Calculated properties

Crystal; Space group; Case; Functional; Remark; Result; experiment
Ni5SbP; P4/mmm, no. 123; -; DFT (r2SCAN); -; "CIELAB lightness 77; a* coordinate in CIELAB color space 3; CIE 1976 b* coordinate 5"; -
Pd2Sc3Y4; C2/m, no. 12; -; DFT (r2SCAN); -; worst-axis ρ0λ 57.2 ×10⁻¹⁶ Ω m²; -
V2FeIr9; P4/mmm; -; DFT (r2SCAN); -; electronic DOS at the Fermi energy 0.64 per eV per atom; -
AlGa5N6; C222, no. 21; -; DFT (r2SCAN); -; "minimum optical phonon frequency ω_min at the Γ point (imaginary modes negative) 177.3 cm^-1; Tr(κL)/3 at 300 K 113.8 W/mK; κl,avg (300 K, no isotope scattering) 124.7 W/mK"; -
Li2HfN2; P-3m1; -; DFT (r2SCAN); -; electron effective mass 0.74 m₀; -
Pt(001) on Ca-ended CaSnO3(010) (orthorhombic perovskite structure); -; -; r²SCAN+rVV10; this method failed a lab check: a work of adhesion's change between two substrates; "separation work 1.44 J/m^2; work of adhesion (lesser of the work of separation and twice the metal surface energy) 1.44 J/m^2; angle of contact 115 deg"; -
amorphous HfO2; -; Ba on Hf's site; hybrid DFT (HSE06); "this method failed its lab check; a learned potential made the glass"; "σ[ε(0/-1)] over sites, level referenced to the VBM 0.43 eV; σ[ε(-1/-2)] over sites, level referenced to the VBM 0.33 eV; σ[ε(0/-2)] over sites, level referenced to the VBM 0.20 eV"; -
Am4S7; P-42m, no. 111; -; DFT (r2SCAN); -; "americium 6d density of states at the Fermi energy per eV per americium atom 0.097; americium 5f density of states at the Fermi energy per eV per americium atom 1.55; sulfur 3p density of states at the Fermi energy per eV per sulfur atom 0.29"; -
Ti3La4O12; R32, no. 155; -; r²SCANh; -; computed energy gap 3.82 eV; Ti3La4O12 (R-3): band gap = 3.9 eV (powder, diffuse reflectance)
Au3Sc7N2; Cmmm, no. 65; -; DFT (r2SCAN); -; computed energy gap 0.00 eV; -
MnSe; R-3m, no. 166; -; DFT (r2SCAN); -; volume 19.8 Å³ per atom; MnSe (P63mc): volume = 24.70 Å³/atom (diffraction)
UKBr6; C2/m, no. 12; -; r²SCAN+rVV10; -; "dNN(U–Br) 2.67 Å; dNN(K–Br) 3.26 Å"; -
orthorhombic Nb2Ni4O9; Pbcn, no. 60; -; DFT (r2SCAN); -; ΔHf -1.99 eV per atom; -
Ga2Ni6Zr3; Im-3m, no. 229; -; DFT (r2SCAN); -; "shear modulus 77.1 GPa; modulus of elasticity 200 GPa; transverse contraction ratio 0.29; crystal density 8.19 g/cc; bulk modulus of elasticity 162 GPa; universal elastic anisotropy (AU) 0.39"; -
SnAuTe4; P2/m, no. 10; -; r²SCAN+rVV10; -; "interband contribution to ε2 at 3 eV 9.8; interband contribution to ε2 at 5 eV 7.3"; -
Sc3MgY3S8; R-3m, no. 166; -; DFT (r2SCAN); -; "yttrium 4d density of states at the Fermi energy per eV per yttrium atom 0.45; scandium 3d density of states at the Fermi energy per eV per scandium atom 0.75; sulfur 3p density of states at the Fermi energy per eV per sulfur atom 0.049"; -
MgCuCsS2; Cmme, no. 67; -; hybrid DFT (HSE06); -; "computed direct band gap 3.42 eV; crystal density 3.56 g/cc; E_compound − E_competing phases 3 meV/atom"; -
Cmc21 HfGeTe4(010) on Fm-3m CaF2(110); -; -; r²SCAN+rVV10; -; "ideal work of separation (W_sep) 0.226 J/m^2; shortest interatomic distance across the interface 3.28 Å; potential step due to the interface dipole 0.340 eV"; -
Pt3Ir3Zr2; Pmmm, no. 47; -; DFT (r2SCAN); -; "real part of the dielectric constant at a wavelength of 633 nm 11; imaginary dielectric function ε2(633 nm) 21"; -
LiMg4Os2H13; P63/mmc; Mg on Os's site, in equilibrium with the phases into which the crystal would decompose; r²SCAN with HSE06 band edges; -; "ΔEf(q = +2) with the Fermi energy at the VBM -1.75 eV; ΔEf(q = +1) with the Fermi energy at the VBM 1.56 eV; ΔEf(q = 0) with the Fermi energy at the VBM 3.25 eV"; -
Be2PN3; Cmc21, no. 36; (100) surface plane, outermost layer Be, subsurface N, from the bulk band edges; hybrid DFT (HSE06); -; surface electron affinity χ 0.95 eV; -
ZnY2S4; Pnma, no. 62; Zr incorporated on the Y sublattice, under growth conditions most conducive to the defect, on the 4a site at (0, 0, 0); r²SCAN with HSE06 band edges; -; defect formation energy at mid-gap -0.08 eV; -
I-Cu2WS4; I-42m; -; r²SCAN+rVV10; -; "highest phonon frequency ω_max 462 cm^-1; mean phonon frequency 225 cm^-1; TD derived from the average phonon frequency 431 K; largest frequency gap in the phonon band structure 142 cm^-1; energy of zero-point lattice vibrations 41.8 meV/atom; specific heat at constant volume at 298 K 0.352 J/g·K"; -
BeMgSi2P4; I-4, no. 82; missing Si atom, defect at 2d (0, 0.5, 0.75), synthesis conditions under which it forms most readily; r²SCAN with HSE06 band edges; -; defect formation energy at mid-gap 2.02 eV; -
SrC2-II; C2/c, no. 15; -; the RPA on two polymorphs; -; "RPA correction to the energy difference E − E_start 0.0 meV/atom; E_RPA − E_RPA(start) 0.0 meV/atom"; -
Ta2HfSb; Cmcm, no. 63; -; DFT (r2SCAN); -; "second-order elastic constant C44 21.5 GPa; second-order elastic constant C55 104 GPa; second-order elastic constant C66 55.7 GPa"; -
Ni9Ta2Mg; P4/mmm, no. 123; -; DFT (r2SCAN); -; mean ε2 over 800–2500 nm (interband only, no Drude term) 35; -
InRh8Y3; R3m, no. 160; -; DFT (r2SCAN); -; "second-order elastic constant C11 261 GPa; second-order elastic constant C12 130 GPa; second-order elastic constant C13 116 GPa; second-order elastic constant C33 272 GPa; second-order elastic constant C44 54.1 GPa; second-order elastic constant C14 -9.4 GPa"; -
Mg3ZnCl8; R-3m; -; r²SCAN+rVV10; -; "computed band gap of the monolayer 5.38 eV; computed minimum vertical band gap of the free-standing layer 5.46 eV"; -
ZnHgMg34Se36; P-3m1, no. 164; -; hybrid DFT (HSE06); -; computed band gap including spin-orbit coupling 2.28 eV; -
InFeAg2O4; P-3m1, no. 164; at a temperature of 600 K; r²SCAN+U; -; "median mean free path (MFP) of heat-conducting phonons 23 nm; median velocity of the phonons responsible for heat conduction 3.1 km s⁻¹; median lifetime of heat-carrying phonons 6.8 ps"; -
CoIn2Te4; P3m1; -; r²SCAN+rVV10; -; "shear modulus 12 GPa; modulus of elasticity 33 GPa"; -